ordered Sn0.5Ge0.25Si0.25 (space group P-4m2, tetragonal), (001) plane strained biaxially by +3.6% by GGA-PBE => volume 30.0 Å³ per atom
Hf2Zn (space group I4/mmm) by PBEsol with the coupling to phonons => Sommerfeld coefficient γ 7.26 mJ/(mol K²)
Eu2Be2AsP (space group P-6m2) by r²SCAN => largest atomic moment 6.88 μB, magnetisation 1.56 T, size of the spin polarisation at Fermi level 5 %, lead of parallel spins over the best other order 5 meV per magnetic atom
Li8SeS3 (space group Pm-3m) by GGA-PBEsol => theoretical band gap 2.92 eV
NiAgIr2 (space group P4/mmm, tetragonal) by GGA-PBEsol => resistivity at 300 K 14.1 μΩ cm
B4C3 (space group P63/m) by r²SCAN => density 2.40 g/cm³, cohesive energy 6.72 eV/atom
RhBO3 (space group R-3c), temperature: 300 by r²SCAN => lattice thermal conductivity in its best direction at 300 K by the Boltzmann equation in r2SCAN 65.51 W/(m K), mean lattice thermal conductivity with one isotope of each element at 300 K by the Boltzmann equation in r2SCAN 63.32 W/(m K), share of the heat-carrying phonons' scattering that is by four-phonon collisions at 300 K by the Boltzmann equation in r2SCAN 3 %, free path beyond which half of the heat is carried at 300 K by the Boltzmann equation in r2SCAN 153.8 nm
ordered Mg0.75Cd0.25Se (space group P-43m, cubic) by rev-vdW-DF2 => formation energy -1.05 eV per atom
In2AlAs3 (space group P3m1, trigonal), at the lattice parameters of In2AlSb3 by PET-OMat-S (machine-learned potential) => bulk modulus 16 GPa
LaB6 (space group Pm-3m, cubic) by GGA-PBEsol => volume 10.1 Å³ per atom [lab value: volume 10.26 Å³/atom (diffraction)]
Hf3B5C (space group P-62m) by r²SCAN => net magnetic moment 0.00 μB per atom
Mn2CoCuAs2 (space group I-42d, tetragonal) by r²SCAN => largest atomic moment 3.80 μB, magnetisation 1.03 T, size of the spin polarisation at Fermi level 97 %, lead of parallel spins over the best other order 151 meV per magnetic atom
LiCrO4 (space group Cmcm, orthorhombic) by r²SCAN => density 2.70 g/cm³, energy above competing phases 236 meV/atom, cohesive energy 4.32 eV/atom
ZnSiN2 (space group R3m, rhombohedral) by GGA-PBEsol => volume 10.4 Å³ per atom
corundum-type Rh2O3 by GGA-PBEsol => theoretical smallest direct gap 0.858 eV [lab value: Rh2O3 (III, Pbca): band gap 1.2 eV]
TaTc2Ga (space group Fm-3m, cubic) by GGA-PBEsol => volume 14.8 Å³ per atom
RaBe2N2 (space group I4/mcm) by r²SCAN => highest zone-centre line's slope with pressure 12.46 cm⁻¹ per GPa, highest zone-centre line's Grüneisen parameter 1.22, highest Raman-active line's slope with pressure 12.46 cm⁻¹ per GPa, least Grüneisen parameter of a zone-centre line above 50 cm⁻¹ -8.54, bulk modulus under hydrostatic pressure 96 GPa, highest vibration at Γ, without the longitudinal shift 976 cm⁻¹
Li9Cr2F15 (space group P-1, triclinic) by r2SCAN+U => density 3.07 g/cm³, energy above competing phases 14 meV/atom
Sr2MgBi2 (space group Ibam, orthorhombic) by GGA-PBE => net magnetic moment 0.00 μB per atom
Ag2In3 (space group P-3m1, trigonal) by r²SCAN => lowest optical phonon at the zone centre (negative if imaginary) 46.63 cm⁻¹
TaSiC2 (space group P-6m2, hexagonal) by PET-OMat-S (machine-learned potential) => lowest optical phonon at the zone centre (negative if imaginary) -218.3 cm⁻¹
β-SiC, under +5.4% shear between [001] and [110] by r²SCAN => mean electron effective mass 0.29 electron masses [lab value: unstrained SiC (3C, F-43m): electron mass 0.32 m_e (conductivity)]
CoNi3H (space group Pm-3m) by GGA-PBEsol => largest atomic moment 1.84 μB, magnetisation 0.84 T, size of the spin polarisation at Fermi level 78 %, lead of parallel spins over the best other order 42 meV per magnetic atom
NaAlS2 (space group P-3m1, trigonal) by HSE => theoretical least direct gap 4.26 eV
SrI2 (space group P63/m, hexagonal) by r2SCAN+rVV10 => net magnetic moment 0.00 μB per atom
(100)-oriented LaAu surface (space group Fm-3m, cubic) by GGA-PBE => surface energy 0.56 J/m²
beryllium-doped GaAs with a dopant concentration of 10^20.7 cm⁻³, annealed at 550 °C after growth at 720 °C, an anion share of 0.53 and a hydrogen partial pressure of 10^−1 bar by VASP (PBEsol) => log10 of the holes per cm³ 20.70, acceptor level 0.0202 eV
Ag3CoF6 (space group C2/m, monoclinic) by r2SCAN+U => largest atomic moment 3.08 μB, magnetisation 0.00 T, lead of parallel spins over the best other order -5 meV per magnetic atom
MoO3 (space group Cmcm, orthorhombic) by r2SCAN+rVV10 => net magnetic moment 0.00 μB per atom
TiN (2 nm) with P at the Σ5(210) GBs by our DFT code (PBE) with saddles => log10 of the lifetime in hours 6.79, boundary energy -0.706 J/m²
Na2ZrGe2O7 (space group P-1, triclinic) by HSE => net magnetic moment 0.00 μB per atom
Ta2Nb3 (space group R-3m) by PET-OMat-S (machine-learned potential) => elastic constant C44 29.93 GPa, Poisson's ratio (Hill average) 0.444, longitudinal speed of sound in a polycrystal 4.161 km/s, transverse speed of sound in a polycrystal 1.324 km/s, elastic Debye temperature 170.3 K [lab value: Nb0.6Ta0.4 (alloy, Im-3m): Debye temperature 260 K]